r2SCAN predicts that orthorhombic-I ZrO2 (Pbca) has a splitting of the top two valence bands of 0.00 eV.
HSE06 + spin-orbit coupling gives SrNiC2 (Amm2) an intrinsic Saa(300 K) of -608 μV K⁻¹, an intrinsic Saa(600 K) of -417 μV K⁻¹, an intrinsic Saa(900 K) of -353 μV K⁻¹, an undoped b-axis Seebeck coefficient at 300 K of 202 μV K⁻¹, an undoped b-axis Seebeck coefficient at 600 K of 93 μV K⁻¹ and an undoped b-axis Seebeck coefficient at 900 K of 55 μV K⁻¹.
r2SCAN gives Zr2Ta2C3 (C2/m) a 46 component of the elastic stiffness tensor in Voigt notation of -10.6 GPa.
HSE06 gives the (11-20) surface of LiO (P-6m2) (9.3 Å film) a calculated minimum direct band gap of 3.962 eV. Measurements on bulk LiO (P63/mmc) find an optical gap of 3.0 eV (powder, 295 K, UV/Vis diffuse reflectance).
r2SCAN gives cubic Ti2C a N(EF) of 0.38 per eV per atom.
r2SCAN predicts that Y5Ru2Bi (I4/mcm) has a formation enthalpy of -0.51 eV atom⁻¹.
r2SCAN gives La12Ru6Sn (Im-3) a D(EF) with spin-orbit interaction of 0.96 per eV per atom.
r2SCAN predicts that La2Ni12Cu5 (R-3m) has a formation enthalpy of -0.10 eV atom⁻¹.